Computed values

| Formula | Symmetry | Case | measured | Functional | Remark | Result |
|---|---|---|---|---|---|---|
| Al2As4SnZn | I-4 | - | - | HSE06 hybrid DFT | - | calculated smallest valence-to-conduction band separation at the same k-point 1.50 eV; bandgap calculated with spin–orbit coupling (SOC) 1.39 eV |
| AlLuO3 | Imma | - | - | HSE06 hybrid DFT | - | calculated smallest valence-to-conduction band separation at the same k-point 6.29 eV; bandgap calculated with spin–orbit coupling (SOC) 6.28 eV |
| AgAlTe2 | I-42d | - | band gap 2.3 eV | B3LYP | - | calculated smallest valence-to-conduction band separation at the same k-point 2.21 eV |
| MgMn2Na2O6 | R-3 | - | - | HSE06 hybrid DFT | - | calculated smallest valence-to-conduction band separation at the same k-point 4.04 eV |
| AsFr2Rb | P63/mmc | - | - | HSE06 hybrid DFT | - | calculated smallest valence-to-conduction band separation at the same k-point 0.37 eV; bandgap calculated with spin–orbit coupling (SOC) 0.14 eV; calculated spin-orbit-corrected direct band-gap energy 0.28 eV |
| I2SnTb2 | R-3m | - | - | HSE06 hybrid DFT | 4f levels left out | calculated smallest valence-to-conduction band separation at the same k-point 0.75 eV |
| C5H4BrCl2CuN | C2/c | - | - | r2SCAN+rVV10 | - | calculated smallest valence-to-conduction band separation at the same k-point 1.31 eV |
| AgO3P | P21/c | - | - | HSE06 hybrid DFT | - | calculated smallest valence-to-conduction band separation at the same k-point 4.17 eV; bandgap calculated with spin–orbit coupling (SOC) 3.78 eV |
| Er2K2PaS6 | C2/m | - | - | HSE06 hybrid DFT | 4f levels left out | calculated smallest valence-to-conduction band separation at the same k-point 1.98 eV |
| As2HgO7Sr | P-1 | - | - | HSE06 hybrid DFT | - | calculated smallest valence-to-conduction band separation at the same k-point 3.26 eV; bandgap calculated with spin–orbit coupling (SOC) 3.15 eV; calculated spin-orbit-corrected direct band-gap energy 3.21 eV |
| CdMg4S5 | I-4m2 | - | - | r2SCAN meta-GGA | - | calculated smallest valence-to-conduction band separation at the same k-point 3.25 eV |
| Ba3GaAs3 | Cmce | - | - | HSE06 hybrid DFT | - | calculated smallest valence-to-conduction band separation at the same k-point 1.10 eV; bandgap calculated with spin–orbit coupling (SOC) 1.03 eV |
| LiMnAs | P4/nmm | - | - | r2SCAN meta-GGA | - | calculated smallest valence-to-conduction band separation at the same k-point 1.49 eV |
| TbAg3(CN)6·3H2O | P63/mcm | - | - | HSE06 hybrid DFT | 4f levels left out | calculated smallest valence-to-conduction band separation at the same k-point 3.17 eV |
| Cs2O7Sb2Sc2 | P-3m1 | - | - | r2SCAN meta-GGA | - | calculated smallest valence-to-conduction band separation at the same k-point 4.10 eV; bandgap calculated with spin–orbit coupling (SOC) 3.95 eV |
| PaS6Sr2Tb | P21/c | - | - | HSE06 hybrid DFT | 4f levels left out | calculated smallest valence-to-conduction band separation at the same k-point 3.20 eV; bandgap calculated with spin–orbit coupling (SOC) 2.96 eV; calculated spin-orbit-corrected direct band-gap energy 2.96 eV |
| AlCaO6TiY | Pc | - | - | r2SCAN meta-GGA | - | calculated smallest valence-to-conduction band separation at the same k-point 3.78 eV |
| Mg2Na3NpSe6 | C2/m | - | - | r2SCAN meta-GGA | - | calculated smallest valence-to-conduction band separation at the same k-point 0.75 eV; bandgap calculated with spin–orbit coupling (SOC) 0.71 eV |
| AgF6FeNi | P-31c | - | - | HSE06 hybrid DFT | - | calculated smallest valence-to-conduction band separation at the same k-point 3.26 eV |
| Fe7Ti5O18 | P1 | - | - | HSE06 hybrid DFT | - | calculated smallest valence-to-conduction band separation at the same k-point 1.45 eV |
| S5TiU2 | Pnma | - | - | HSE06 hybrid DFT | - | calculated smallest valence-to-conduction band separation at the same k-point 0.21 eV |
| As2MgS4 | C2/m | - | - | HSE06 hybrid DFT | - | calculated smallest valence-to-conduction band separation at the same k-point 1.08 eV; bandgap calculated with spin–orbit coupling (SOC) 1.07 eV |
| Te | P63mc | - | Te (P3121): band gap 0.33 eV (298 K); Te (trigonal): band gap 0.33 eV (thermal gap) | HSE06 hybrid DFT | - | calculated smallest valence-to-conduction band separation at the same k-point 0.37 eV; bandgap calculated with spin–orbit coupling (SOC) 0.18 eV; calculated spin-orbit-corrected direct band-gap energy 0.21 eV |
| AlRuIrO6 | P-31c | - | - | HSE06 hybrid DFT | - | calculated smallest valence-to-conduction band separation at the same k-point 0.65 eV |
| O6Pd3Sr | Cmmm | - | - | HSE06 hybrid DFT | - | calculated smallest valence-to-conduction band separation at the same k-point 1.08 eV; bandgap calculated with spin–orbit coupling (SOC) 1.02 eV; calculated spin-orbit-corrected direct band-gap energy 1.08 eV |
| monoclinic Cl3Cr | - | - | optical gap 3.1 eV (monoclinic layered, optical transmission) | HSEsol | - | calculated smallest valence-to-conduction band separation at the same k-point 4.02 eV |
| wurtzite GaN | - | - | band gap 3.39 eV (wurtzite, 298 K) | r2SCAN0 | - | calculated smallest valence-to-conduction band separation at the same k-point 4.33 eV |
| N2VY | P63/mmc | - | - | r2SCAN meta-GGA | - | calculated smallest valence-to-conduction band separation at the same k-point 0.56 eV |
| MoN3Y | P21/m | - | - | HSE06 hybrid DFT | - | calculated smallest valence-to-conduction band separation at the same k-point 2.31 eV; bandgap calculated with spin–orbit coupling (SOC) 2.23 eV |
| CrO4Ta | P21/c | - | CrO4Ta (alloy, P42/mnm): band gap 2.82 eV (UV-vis diffuse reflectance) | HSE06 hybrid DFT | - | calculated smallest valence-to-conduction band separation at the same k-point 3.53 eV; bandgap calculated with spin–orbit coupling (SOC) 3.47 eV |
| KNb3O8 | Cmcm | on the r2SCAN structure | - | HSE06 with spin-orbit coupling | - | calculated smallest valence-to-conduction band separation at the same k-point 4.26 eV |
| Ba6H26Mg7 | Immm | - | - | r2SCAN meta-GGA | - | calculated smallest valence-to-conduction band separation at the same k-point 3.84 eV |